Calculated properties

Compound & Space group & Case & Method & Remark & Result & experiment \\
\hline
orthorhombic LiAsF6·H2O & #74 & - & r2SCAN meta-GGA & - & hull distance 0.0 meV atom⁻¹; E_coh 3.74 eV/atom; ρ_calc 2.98 g cm⁻³ & - \\
tetragonal Ti2MnPtC & #123 & - & r2SCAN meta-GGA & - & formation energy -0.71 eV/atom & - \\
monoclinic BiNi2MoO4NF2(110) slab & #8 & - & r2SCAN+rVV10 & may be polar & surface formation energy 0.87 J m-2 & - \\
C3H6P2O3 & Pmn21 & - & HSE06 hybrid DFT & - & computed min. direct gap 6.15 eV; computed energy gap including spin-orbit interaction 6.08 eV & - \\
monoclinic BaPbHgO2Br2 & #8 & - & r2SCAN+rVV10 & - & second-order elastic constant C11 87.1 GPa; second-order elastic constant C12 31.1 GPa; second-order elastic constant C13 22.7 GPa; second-order elastic constant C22 60.8 GPa; second-order elastic constant C23 27.3 GPa; second-order elastic constant C33 48.8 GPa & - \\
orthorhombic Ti2MoWAg6Al6 & #69 & +1.2% [010] uniaxial strain & PET-OMAD-S (machine-learned potential) & - & average volume per atom 16.0 Å³/atom & - \\
trigonal SrLaPt2As2 & #164 & - & r2SCAN meta-GGA & metallic, and in good metals electrons carry most of the heat & electronic contribution to the thermal conductivity at room temperature (Wiedemann–Franz law) 30 W/m-K; ratio of bulk modulus to shear modulus 2.29; longitudinal speed of sound 3.99 km/s; S-wave velocity VS 2.09 km/s; mean acoustic wave velocity 2.34 km/s; Debye characteristic temperature 244 K; amorphous limit of the lattice thermal conductivity 0.56 W/m-K & - \\
orthorhombic NiPt3O6 & #65 & - & HSE06 hybrid DFT & - & magnitude of the largest Ni magnetic moment within atomic spheres 1.75 μB & - \\
ilmenite-type MgMnO3 & - & double counting: following, bands: pbesol, kelvin: 600 & PBEsol+DMFT at 600 K & - & proportion of the DMFT states at the poorer bandgap edge belonging to one kind of magnetic ion 63 % & - \\
2H-CuInO2 & P63/mmc & holes & HSE06 + SOC & - & (PF/τ)_max (300 K) 30 ×10¹⁰ W/(m K² s); (PF/τ)_max (600 K) 59 ×10¹⁰ W/(m K² s); (PF/τ)_max (900 K) 80 ×10¹⁰ W/(m K² s) & - \\
hexagonal Ti6ZnAs2 & #189 & - & GGA-PBEsol & - & lowest Γ-point phonon frequency excluding acoustic modes (imaginary reported as negative) 123.5 cm^-1; e-ph resistivity at room temperature (I ∥ ab) 112.3 uOhm cm; c-axis electron-phonon resistivity at room temperature 25.77 uOhm cm; e-ph coupling constant 0.342; electron mean free path at room temperature 3.762 nm & - \\
hexagonal Na3Bi & #194 & valence-band holes & HSE06 + SOC & - & (PF/τ)_max (300 K) 5.5 ×10¹⁰ W/(m K² s); (PF/τ)_max (600 K) 16 ×10¹⁰ W/(m K² s); (PF/τ)_max (900 K) 29 ×10¹⁰ W/(m K² s) & - \\
tetragonal Ca3BeN2O & #123 & - & HISS & - & computed min. direct gap 3.016 eV; harmonic average of the effective mass of holes over crystal directions 0.746 m0; GH 51.52 GPa; Young's modulus (Voigt–Reuss–Hill average) 132.4 GPa; single-crystal elastic constant C11 203.6 GPa; single-crystal elastic constant C12 40.80 GPa & - \\
CaGeO3 wollastonite & #2 & La_Ca defect, 2i site at (0.26, 0.43, 0.71) & r2SCAN with HSE06 band edges & - & zero-phonon line for hole capture in charge state 0 4.31 eV; Franck–Condon shift for hole capture at charge 0 2.36 eV; average phonon energy for hole capture in charge state 0 46 meV; lower bound on the Huang–Rhys factor S for hole capture in charge state 0 51.7 & - \\
HfCoPdAl & F-43m & - & r2SCAN meta-GGA & - & number of electrons in occupied 5d states per Hf atom 3.1; occupied Hf 5d band center relative to the Fermi level -2.93 eV; number of electrons in occupied 3d states per Co atom 7.8; occupied Co 3d band center relative to the Fermi level -2.38 eV; number of electrons in occupied 4d states per Pd atom 9.2; occupied Pd 4d band center relative to the Fermi level -4.33 eV & - \\
orthorhombic HgZnS2 & #26 & - & r2SCAN meta-GGA & - & second-order elastic constant C44 20.1 GPa; second-order elastic constant C55 19.4 GPa; second-order elastic constant C66 20.2 GPa & - \\
trigonal LiAgMoCl6 & #163 & - & r2SCAN+U & - & effective hole mass parallel to the ab plane 3.2 m0; c-axis hole mass mh,c 1.3 m0 & - \\
cubic CoSbS & #198 & - & r2SCAN+rVV10 & - & first-step O2 uptake by mass 13.8 % & - \\
orthorhombic Ca3RhCu(001) slab & #59 & film thickness 12.9 Å & r2SCAN meta-GGA & - & average distance from each atom to its closest neighbor 2.751 Å; film thickness measured between the outermost atomic centers 11.69 Å; minimum distance between any two atoms 2.447 Å & - \\
α-Cr & - & - & vdW-DF3-opt2 & - & unit-cell parameter a 2.836 Å & a = 2.88 Å \\
W2NiB2 & Immm & - & HSE06 + SOC & - & intrinsic conductivity per unit relaxation time (σ/τ) at room temperature 40 ×10¹⁸ per Ω m s; intrinsic conductivity per unit relaxation time (σ/τ) at T = 600 K 54 ×10¹⁸ per Ω m s; intrinsic conductivity per unit relaxation time (σ/τ) at T = 900 K 72 ×10¹⁸ per Ω m s & - \\
Sr6Se5S & C2/m & Se 3d core level, reference: 2H-NbSe2, in space group 194 & r2SCAN meta-GGA & - & binding energy with respect to the top of the valence band 52.41 eV; shift in binding energy -0.69 eV; core-level binding energy shift due to initial-state effects -1.82 eV; core-hole screening contribution to the binding energy shift 1.14 eV & - \\
tetragonal Cs2CuNiCl6 & #139 & - & r2SCAN+U+rVV10 & - & electron effective mass mn* (density of states) 9.7 m0; CB effective density of states at room temperature 7.6e+20 cm⁻³; ΔE to next CB (same spin) 1.17 eV; hole mass 0.91 m0; mh* (DOS) 3.0 m0; valence band effective density of states Nv at room temperature 1.3e+20 cm⁻³ & - \\
monoclinic VMnSi4 & #12 & - & r2SCAN + SOC & - & μ_orb of V (spins ∥ b) -0.004 μB & - \\